Simulation summary

With PET-MAD-S 1.6 (machine-learned potential), we obtain for PbRaCl$_6$ [R$\bar{3}$] a formation enthalpy of -1.7 eV/atom.
Calculations on cubic TiBaO$_3$ [Pm$\bar{3}$m] with MACE-MPA-0 (a learned potential that was trained on PBE), at its own relaxed structure and not DFT's yield a formation enthalpy of -3.0 eV/atom. As measured, TiBaO3 (P4mm) has a formation enthalpy of -1660 kJ/mol (298 K, Barin's thermochemical tables).